Compound & Symmetry & System & Theory & Result & expt. \\
\hline
Cu1 Ge4 La2 Pt1 & Amm2, orthorhombic & - & r²SCAN & lightness (L*) 77; CIE a* -1; CIE b* 5; CIE 1976 a,b chroma 5 & - \\
Ba3SrIn4 & P4/mmm & - & r²SCAN & electric field gradient Vzz at Sr 2.02 ×10²¹ V/m²; electric field gradient asymmetry η at the strontium nucleus 0.00; Sr NQCC (absolute value) 14.9 MHz; highest Sr NQR frequency 2.49 MHz & - \\
rock-salt SrO & - & biaxially strained by +2.4% in the (110) plane & HSE06+BSE & BSE refractive index at 589 nm 2.083 & unstrained SrO (rock-salt, Fm-3m): refractive index = 1.87 (at 589 nm) \\
Ge1 Hf1 O4 & I41/a, tetragonal & gallium-for-germanium substitution & r2SCAN, against HSE06's band edges & acceptor charge transition level referenced to the VBM 1.10 eV; classical carrier capture barrier ΔEb 3.45 eV; photon energy at the acceptor emission maximum 3.97 eV & - \\
LuFe4Ge2 & Pnnm & - & r²SCAN & bulk resistivity times mean free path along the axis where the product is largest 22.3 ×10⁻¹⁶ Ω m²; charge-current spin polarization Pj 47 % & - \\
Mo1 Nb1 S6 W1 & P3m1, trigonal & -3% axial strain in the [11-20] direction & rev-vdW-DF2 & near-Fermi-level density of states (DOS, window half-width ≈ 0.2 eV) 0.292 states/eV per atom & - \\
anatase HfO2 & I41/amd, tetragonal & - & MACE-MPA-0 (machine-learned potential) & E − E_fluorite -68.21 meV atom⁻¹ & - \\
A15 V3Co & - & -1% axial strain in the [001] direction & r2SCAN+rVV10 & near-Fermi-level density of states (DOS, window half-width ≈ 0.2 eV) 0.637 states/eV per atom; strain energy per atom 1.572 meV atom⁻¹; applied uniaxial stress (σ > 0 for tension) -4.094 GPa & - \\
Cu1 Ge4 Ni2 O12 & P-1, triclinic & - & r2SCAN+U & calculated electronic band gap 0.6 eV & - \\
Au4 La2 O2 Ti1 & Cmcm, orthorhombic & - & r²SCAN & ΔHf -1.7 eV per atom & - \\
cubic K3Bi & Fm-3m & - & r2SCAN+rVV10 shifted to the HSE06 gap & refractive index n (λ → ∞) 2.79; electronic dielectric constant 7.79; n at 589 nm 3.45; direct-transition absorption onset at α = 1 × 10⁴ cm⁻¹ 0.82 eV; calculated absorption edge offset above Eg 0.04 eV; direct-transition absorption onset at α = 10 × 10⁴ cm⁻¹ 1.91 eV & - \\
Al1 Na1 Se2 & R3m, rhombohedral & - & r²SCAN & ΔHf -1.2 eV per atom & - \\
Os1 Si1 & Pm-3m, cubic & - & a learned potential, on a structure that the potential relaxed and DFT didn't & V_MLIP (MLIP-relaxed geometry, not DFT-relaxed) 12.59 Å³/atom; MLFF formation energy E_form of the MLFF-optimised structure without DFT re-optimisation -0.308 eV per atom; ML-potential decomposition energy (negative if stable, structure relaxed by the potential and not by DFT) 35 meV atom⁻¹ & Os1 Si1 (P213): formation enthalpy = -65.2 kJ/mol, or -0.338 eV/atom (298 K); Os1 Si1 (P213): volume = 13.22 Å³/atom (diffraction) \\
LaCuSb2 & P4/nmm & (102) surface & r2SCAN+rVV10 & surface energy per unit area 0.9 J/m^2 & - \\
Al1 Cu2 Ga1 Sr1 & Imm2, orthorhombic & - & r²SCAN & orbital-resolved DOS at EF for Sr 4d (eV⁻¹ per Sr atom) 0.56; orbital-resolved DOS at EF for Cu 3d (eV⁻¹ per Cu atom) 0.10; orbital-resolved DOS at EF for Ga 4s (eV⁻¹ per Ga atom) 0.040; orbital-resolved DOS at EF for Ga 4p (eV⁻¹ per Ga atom) 0.57; orbital-resolved DOS at EF for Al 3p (eV⁻¹ per Al atom) 0.35 & - \\
Gd1 In6 La1 & P4/mmm, tetragonal & - & r²SCAN & electric field gradient Vzz at La 1.75 ×10²¹ V/m²; electric field gradient asymmetry η at the lanthanum nucleus 0.10; La NQCC (absolute value) 8.74 MHz; highest La NQR frequency 1.87 MHz; electric field gradient Vzz at Gd -2.33 ×10²¹ V/m²; electric field gradient asymmetry η at the gadolinium nucleus 0.10 & - \\